DFT results

| formula | symmetry | case | theory | V/N [Å^3/atom] | experiment |
|---|---|---|---|---|---|
| Ti | Fm-3m, No. 225 | under biaxial strain of -0.8% in the (111) plane | GGA-PBE | 17.2 | unstrained Ti (P63/mmc): volume 17.66 Å³/atom (diffraction) |